Simulation summary

At the r2SCAN meta-GGA level, IrTi2B2 (space group Cmmm) shows a cell volume per atom of 11.0 A^3/atom.
At the PBEsol+DMFT at 600 K with a fixed double counting, paramagnetic level, In9Co2K (space group P6/mmm) (double counting: fixed, kelvin: 600) shows a DMFT-calculated electronic gap of the paramagnet of 0.0 eV, a correlation-induced mass enhancement calculated with DMFT of 1.2, a DMFT Sommerfeld coefficient per mole of formula units of 8.1 mJ/(mol K²), a largest long-lived local moment along one axis in paramagnetic DMFT of 0.1 μB and a largest instantaneous local magnetic moment along one axis from DMFT of 1.38 μB.
According to r2SCAN+U, Ni6Sb2O11 (space group P-1) has a formation energy from the elements of -1.32 eV per atom.
At the r2SCAN meta-GGA level, AlCu4K4F15 (space group P-1) shows a crystal density of 3.80 g cm⁻³, an energy relative to the most stable decomposition products of 20 meV atom⁻¹ and a cohesive energy of 4.11 eV per atom.
According to r2SCAN+rVV10, Ca(HSO4)2·H2O (space group C2/c) has a crystal density of 2.23 g cm⁻³ and a cohesive energy of 4.36 eV per atom.
According to r2SCAN meta-GGA, Nb2Cs2O3N2 (space group C2/m) has a cell volume per atom of 19.3 A^3/atom.
At the r2SCAN+D4 level, Hg2CdBr2F4 (space group P-3m1) shows a net magnetic moment μ of 0.00 μB/atom.
At the r2SCAN meta-GGA level, InCu2Y2 (space group P4/mbm) shows an elastic shear modulus of 33 GPa and a Young's modulus of elasticity of 87 GPa.
At the r2SCAN meta-GGA level, PbSb2O6-type CaSb2O6 (space group P-31m) shows a frequency of the highest optical mode at q = 0 neglecting LO–TO splitting of 665 cm^-1, a scattering efficiency S of the strongest band at Raman shifts from 700 to 1400 cm⁻¹ of 0.0 10⁻⁹ per cm and steradian and a total Raman dS/dΩ (non-LO modes, 700–1400 cm⁻¹) of 0.0 10⁻⁹ per cm and steradian.
According to r2SCAN meta-GGA, ZnNiCsP4 (space group I-4m2) has a cell volume per atom of 19.6 A^3/atom.
According to r2SCAN+rVV10, Tl2Sr3Br2 (space group I4/mmm) has a crystal density of 6.33 g cm⁻³, an energy relative to the most stable decomposition products of 76 meV atom⁻¹, a cohesive energy of 3.19 eV per atom and a D(EF) of 0.33 per eV per atom.
According to DFT (PBEsol), rock-salt lead selenide ((001) in-plane biaxial strain of -1.6%) has a crystal density of 8.636 g cm⁻³, a mean NN distance of 3.000 Å, a shortest center-to-vertex distance in the Pb coordination polyhedron of 3.000 Å, a largest Pb–ligand distance in the first coordination shell of 3.057 Å and a strain component in the direction normal to (001) of 0.263 %. Measurements on unstrained PbSe (rock salt, Fm-3m) find a density of 8.3 g/cm³ (300 K).
At the r2SCAN+rVV10 level, cesium thorate (Cs2ThO3) (space group Cmc21) shows a crystal density of 6.15 g cm⁻³, an energy relative to the most stable decomposition products of 70 meV atom⁻¹ and a cohesive energy of 5.44 eV per atom. Experiment gives Cs2ThO3 (cubic) a density of 6.349 g/cm³ (theoretical (X-ray) density).
At the DFT (PBEsol) level, Nb3ZrC4 (space group Pm-3m) shows a mean density of states in a window of roughly ±0.4 eV centred on EF of 0.334 states/eV per atom and a largest normal-mode wavenumber at the simulation cell's Brillouin-zone center of 657.4 cm^-1.
According to r2SCAN+rVV10, avogadrite (potassium tetrafluoroborate) (space group Pnma) has a cell volume per atom of 12.9 A^3/atom. In the lab, it shows a volume of 11.61 Å³/atom (diffraction).
At the r2SCAN meta-GGA level, Al3Re2Si (space group C2) (non-spin-polarized) shows a crystal density of 9.61 g cm⁻³, a cohesive energy of 5.46 eV per atom and a D(EF) of 0.81 per eV per atom.
At the PBE+D3(BJ) level, berndtite (tin disulfide) (space group P-3m1) ((0001) in-plane biaxial strain of -0.5%) shows a bulk modulus B of 37 GPa. Experiment gives unstrained SnS2 (P-3m1) a bulk modulus of 27.9 GPa.
According to r2SCAN meta-GGA, Na5KTe2F2 (space group P4/mmm) has a formation energy from the elements of -1.85 eV per atom.
According to DFT (PBEsol), AuIn2 (space group Fm-3m) (at 3 GPa) (remark: without LO-TO splitting) has a highest-frequency Γ mode without LO–TO splitting of 133 cm^-1.
At the PET-MAD-S 1.6 (machine-learned potential) level, NaCsS (space group P4/nmm) (pressure: 1.5 GPa) shows a cell volume per atom of 28.2 A^3/atom. As measured, NaCsS (P4/nmm) at ambient pressure has a volume of 30.43 Å³/atom (diffraction).
At the HSE06 hybrid DFT level, RhBO3 (space group R-3c) shows a calculated bandgap of 3.14 eV.
According to DFT (PBE), Ge3C (space group R3m) has a mean density of states in a window of roughly ±0.2 eV centred on EF of 0.153 states/eV per atom.
According to r2SCAN meta-GGA, GeSi3O8 (space group C2) has a high-frequency dielectric constant ε∞ (r2SCAN) of 2.33.
At the r2SCAN meta-GGA level, TiGeO4 (space group Cmmm) shows a crystal density of 5.17 g cm⁻³, an energy relative to the most stable decomposition products of 15 meV atom⁻¹ and a cohesive energy of 5.88 eV per atom.
According to r2SCAN meta-GGA, PtCeSi (space group I41md) has a crystal density of 9.41 g cm⁻³, an energy relative to the most stable decomposition products of -57 meV atom⁻¹, a cohesive energy of 5.98 eV per atom and a D(EF) of 1.01 per eV per atom.
According to r2SCAN meta-GGA, cementite-type tricobalt carbide has a net magnetic moment μ of 0.98 μB/atom.
At the rev-vdW-DF2 level, a sheet of Ga2TeSe (two layers, turned 180°, Te over a hollow) shows a calculated Eg (direct) of 0.847 eV.
According to DFT (PBEsol), Sn4IrV (space group I4/mcm) has a cell volume per atom of 20.5 A^3/atom.
According to r2SCAN meta-GGA, Ge4Si (space group I41/a) has an ε_inf of 14.92.
At the r2SCAN meta-GGA level, NaScS2O8 (space group C2/m) shows a cell volume per atom of 13.1 A^3/atom.
At the r2SCAN meta-GGA level, Fe3CuO6 (space group Pc) (species: O2, start: crystal) shows a first-step weight loss due to O2 release of 2.4 %.
At the DFT (PBEsol) level, hexagonal osmium diboride shows a cell volume per atom of 8.9 A^3/atom. In experiments on OsB2 (Pmmn), the volume is 9.14 Å³/atom (diffraction).